| Formula | Space group | Case | Theory | Volume [Å³/atom] | experiment |
|---|---|---|---|---|---|
| MnMg4Te4S | I-4, No. 82 | - | r²SCAN+rVV10 | 30.5 | - |
| PdCs2F6 | Fm-3m, No. 225 | - | r²SCAN | 20.3 | volume = 20.25 Å³/atom (diffraction) |
| Sc2AsSb | C2/m, No. 12 | - | MACE-MPA-0 (machine-learned potential) | 23.0 | - |
| Cs2K2ZnP2 | R-3m | +1.5% biaxial strain in the (11-20) plane | PET-MAD-S 1.6 (machine-learned potential) | 39.2 | - |
| ZrNb2VN4 | P2/m | no spin | PBEsol | 10.3 | - |
| Ga3RuMn2 | P4/mmm, No. 123 | - | r²SCAN | 14.2 | - |
| Ni8MgCa3O16 | Pm, No. 6 | - | r²SCAN | 9.5 | - |
| brenkite (Ca2CO3F2) | - | - | r²SCAN+rVV10 | 11.5 | volume = 11.82 Å³/atom (diffraction) |
| Ti6Si2P | P-62m, No. 189 | - | r²SCAN | 15.3 | - |
| PdMnMg | P4/nmm, No. 129 | - | r²SCAN | 15.9 | - |
| YSbO2S | P3m1, No. 156 | - | MACE-MPA-0+D3(BJ) (machine-learned potential) | 16.8 | - |
| Ag2Sc2ZrS6 | P-31m | - | r²SCAN | 20.6 | - |
| Ta2S5 | Immm | - | r²SCAN+rVV10 | 21.4 | - |
| VTeS | P2/m, No. 10 | no spin | rVV10 | 21.7 | - |
| YCo4Ge6 | I-42m | - | r²SCAN | 15.0 | - |
| ZnLi2Ge | P6_3/mmc, No. 194 | - | r²SCAN | 16.2 | ZnLi2Ge (F-43m): volume = 14.28 Å³/atom (diffraction) |